{"formula": "rhombohedral ordered Sr0.8Ca0.2", "sg": "R-3m, No. 166", "xc": "r²SCAN", "volume dependence of the magnetic moment, ∂ln m/∂ln V": 0.04, "bulk modulus under hydrostatic loading [GPa]": 13.1}
{"formula": "tetragonal YRhSb2", "sg": "P4/nmm, No. 129", "xc": "r²SCAN", "volume dependence of the magnetic moment, ∂ln m/∂ln V": 2.75, "bulk modulus under hydrostatic loading [GPa]": 80.4}
{"formula": "La9In3C2", "sg": "P-3m1", "xc": "r²SCAN", "volume dependence of the magnetic moment, ∂ln m/∂ln V": 1.35, "bulk modulus under hydrostatic loading [GPa]": 44.2}
{"formula": "MoPt2-type CrNi2", "sg": "Immm, No. 71", "xc": "r²SCAN", "volume dependence of the magnetic moment, ∂ln m/∂ln V": 1.87, "bulk modulus under hydrostatic loading [GPa]": 181}
{"formula": "orthorhombic Cr2Rh3Pt3", "sg": "Pmmm, No. 47", "xc": "r²SCAN", "volume dependence of the magnetic moment, ∂ln m/∂ln V": 1.05, "bulk modulus under hydrostatic loading [GPa]": 232}
{"formula": "MoSi2O6", "sg": "C2/c", "xc": "r²SCAN+U", "volume dependence of the magnetic moment, ∂ln m/∂ln V": 0.10, "bulk modulus under hydrostatic loading [GPa]": 110}
{"formula": "rhombohedral ScZr2Fe9", "sg": "R-3m, No. 166", "xc": "r²SCAN", "volume dependence of the magnetic moment, ∂ln m/∂ln V": 0.87, "bulk modulus under hydrostatic loading [GPa]": 142}
{"formula": "La2Mg3", "sg": "P4/mmm", "xc": "r²SCAN", "volume dependence of the magnetic moment, ∂ln m/∂ln V": 4.83, "bulk modulus under hydrostatic loading [GPa]": 33.6}
{"formula": "CoNi4Pt3", "sg": "P4/mmm", "xc": "r²SCAN", "volume dependence of the magnetic moment, ∂ln m/∂ln V": 0.99, "bulk modulus under hydrostatic loading [GPa]": 227}
{"formula": "orthorhombic CeRhSn2", "sg": "Cmcm, No. 63", "xc": "r²SCAN", "volume dependence of the magnetic moment, ∂ln m/∂ln V": 0.59, "bulk modulus under hydrostatic loading [GPa]": 89.6}
{"formula": "V4GaSnN2", "sg": "P-6m2", "xc": "r²SCAN", "volume dependence of the magnetic moment, ∂ln m/∂ln V": 3.20, "bulk modulus under hydrostatic loading [GPa]": 128}
{"formula": "tetragonal CrCo2Pt9", "sg": "P4/mmm, No. 123", "xc": "r²SCAN", "volume dependence of the magnetic moment, ∂ln m/∂ln V": 0.70, "bulk modulus under hydrostatic loading [GPa]": 239}
{"formula": "tetragonal ThCo2Sn2", "sg": "P4/nmm, No. 129", "xc": "r²SCAN", "volume dependence of the magnetic moment, ∂ln m/∂ln V": 2.14, "bulk modulus under hydrostatic loading [GPa]": 103}
{"formula": "CoPt9In2", "sg": "P4/mmm", "xc": "r²SCAN", "volume dependence of the magnetic moment, ∂ln m/∂ln V": 0.57, "bulk modulus under hydrostatic loading [GPa]": 226}
{"formula": "tetragonal SrLa(AsO4)2", "sg": "I-4, No. 82", "xc": "r²SCAN", "volume dependence of the magnetic moment, ∂ln m/∂ln V": 0.18, "bulk modulus under hydrostatic loading [GPa]": 106}
{"formula": "cubic La4Ir2F", "sg": "Fd-3m, No. 227", "xc": "r²SCAN", "volume dependence of the magnetic moment, ∂ln m/∂ln V": -8.33, "bulk modulus under hydrostatic loading [GPa]": 51.7}
{"formula": "trigonal LaMgIrO6", "sg": "P312, No. 149", "xc": "r²SCAN", "volume dependence of the magnetic moment, ∂ln m/∂ln V": 0.02, "bulk modulus under hydrostatic loading [GPa]": 121}
{"formula": "tetragonal VFe4Co", "sg": "P4/mmm, No. 123", "xc": "r²SCAN", "volume dependence of the magnetic moment, ∂ln m/∂ln V": 0.99, "bulk modulus under hydrostatic loading [GPa]": 165}
{"formula": "tetragonal V2Ni9Sn", "sg": "P4/mmm, No. 123", "xc": "r²SCAN", "volume dependence of the magnetic moment, ∂ln m/∂ln V": 2.75, "bulk modulus under hydrostatic loading [GPa]": 212}
{"formula": "orthorhombic Sc5CrRu6", "sg": "Immm, No. 71", "xc": "r²SCAN", "volume dependence of the magnetic moment, ∂ln m/∂ln V": 3.51, "bulk modulus under hydrostatic loading [GPa]": 158}
{"formula": "cubic Ti3Al", "sg": "Pm-3n, No. 223", "observed": "Ti3Al (P63/mmc): bulk modulus 113 GPa", "xc": "r²SCAN", "volume dependence of the magnetic moment, ∂ln m/∂ln V": 2.67, "bulk modulus under hydrostatic loading [GPa]": 110}
{"formula": "tetragonal ScMgHf2", "sg": "P4mm, No. 99", "xc": "r²SCAN", "volume dependence of the magnetic moment, ∂ln m/∂ln V": 1.69, "bulk modulus under hydrostatic loading [GPa]": 69.4}
{"formula": "cubic Co", "sg": "P4132, No. 213", "observed": "Co (P63/mmc): bulk modulus 191.4 GPa (isothermal)", "xc": "r²SCAN", "volume dependence of the magnetic moment, ∂ln m/∂ln V": 0.49, "bulk modulus under hydrostatic loading [GPa]": 215}
{"formula": "orthorhombic ScRh3O6", "sg": "Cmmm, No. 65", "xc": "r²SCAN", "volume dependence of the magnetic moment, ∂ln m/∂ln V": 0.93, "bulk modulus under hydrostatic loading [GPa]": 223}